Crystal & Symmetry & System & expt. & Theory & Remark & Result \\
\hline
trigonal V$_2$LiNaS$_4$ & P$\bar{3}$m1, #164 & - & - & r2SCAN & - & hole eff. mass (directional harmonic avg.) 1.065 mₑ; VRH shear modulus G 59.44 GPa; E$_{Hill}$ 144.0 GPa; elastic stiffness constant C$_{11}$ 182.6 GPa; elastic stiffness constant C$_{12}$ 49.50 GPa \\
hexagonal GaInV$_4$C$_2$ & P$\bar{6}$m2, #187 & - & - & r2SCAN & - & formation enthalpy -0.51 eV per atom \\
hexagonal AgTi$_3$N & P6$_3$/mmc, #194 & - & - & PBEsol & without LO-TO splitting & ω$_{max}$(Γ) 796 cm⁻¹ \\
monoclinic Zn$_3$Pd$_7$ & C2/m, #12 & - & - & r2SCAN & - & maximum ρλ over the transport axes 21.0 ×10⁻¹⁶ Ω m² \\
triclinic C$_8$H$_{12}$Cl$_4$N$_4$O$_2$V$_2$ & P$\bar{1}$, #2 & under 2 GPa & - & PBEsol+DMFT & - & largest lasting magnetic moment of any d shell in the paramagnetic regime 1.015 μ_B; largest instantaneous d-shell magnetic moment 1.668 μ_B \\
orthorhombic HgGeSe$_3$ & C222$_1$, #20 & - & - & HSE06 & - & theoretical direct gap E$_g$^dir 1.68 eV \\
rhombohedral C$_{18}$H$_6$Ca$_3$O$_{12}$ & R$\bar{3}$, #148 & - & volume 11.47 Å³/atom (190 K, diffraction) & r2SCAN+rVV10 & - & cell volume per atom 11.2 Å^3/atom \\
hexagonal PdLaP & P6$_3$/mmc, #194 & - & - & HSE06+SOC & - & 300 K thermoelectric power (TEP) without doping -7 uV/K; 600 K thermoelectric power (TEP) without doping -9 uV/K; 900 K thermoelectric power (TEP) without doping -6 uV/K \\
monoclinic SnNb$_2$C & C2/m, #12 & - & - & r2SCAN & - & ħω_p (intraband, unscreened) 5.37 eV; unscreened plasma energy (minimum over polarisation directions) 4.53 eV; energy of the lowest-lying plasmon 17.87 eV; total solar absorptance of an opaque surface 41 %; visible transmittance T$_{vis}$ at a film thickness of 10 nm 28 %; width of the energy range where the principal components of Re ε differ in sign 0.00 eV \\
tetragonal BeCdS$_2$ & I$\bar{4}$2d, #122 & Be vacancy ($\mathrm{V_{Be}}$) & - & r2SCAN with HSE06 band edges & - & ε(2+/0) − E$_v$ 0.72 eV; E$_c$ − ε(2+/0) 2.80 eV; ε(-/2-) − E$_v$ 1.48 eV; E$_c$ − ε(-/2-) 2.04 eV \\
monoclinic Mo$_4$ThRb$_4$O$_{16}$ & C2/c, #15 & Ho dopant on a Th site ($\mathrm{Ho_{Th}}$) & - & r2SCAN with HSE06 band edges & - & no-phonon line energy for electron trapping by the defect in charge state 0 3.69 eV; relaxation energy for electron capture in charge state 0 1.51 eV; average phonon energy for electron capture in charge state 0 50 meV; classical nonradiative multiphonon (NMP) barrier for electron capture in charge state 0 0.79 eV; emission peak energy for radiative electron capture in charge state 0 2.18 eV; spectral width of the emission at T = 300 K (e⁻ capture, initial q = 0) 0.75 eV \\
monoclinic Pd$_8$Fe$_2$Ta & C2/m, #12 & - & - & r2SCAN & - & electronic DOS at the Fermi energy 0.54 per eV per atom \\
In4AsP3 & I-42m & - & - & Boltzmann equation in r2SCAN+rVV10 & - & κ$_L$,max/κ$_L$,min at 300 K (r2SCAN, BTE) 1.21; lowest principal lattice thermal conductivity at 300 K from the phonon Boltzmann equation with r2SCAN force constants 29.67 W m-1 K-1; mean ratio of phonon line width to phonon frequency at 300 K (DFT-BTE, r2SCAN) 0.63 %; isotropically averaged lattice contribution to the thermal conductivity at 300 K (vdW-corrected r2SCAN) 33.9 W m-1 K-1 \\
rhombohedral Nb$_2$ZrIn$_2$S$_6$ & R32, #155 & - & - & r2SCAN+rVV10 & - & spin polarization P at the Fermi energy -31 % \\
MoTe$_2$(0001) (P6$_3$/mmc) with a C(0001) (P6$_3$/mmc) overlayer & - & - & - & r2SCAN+rVV10 & - & shortest film–substrate distance 3.67 Å; interfacial dipole energy -0.32 eV \\
monoclinic Pt$_2$Se$_3$ & C2/m, #12 & - & - & r2SCAN & - & density 9.34 g cm⁻³; formation energy ΔE$_{cp}$ relative to the most competing phases 158 meV per atom; atomisation energy per atom 4.06 eV per atom; total density of states (TDOS) at E$_F$ 0.20 per eV per atom \\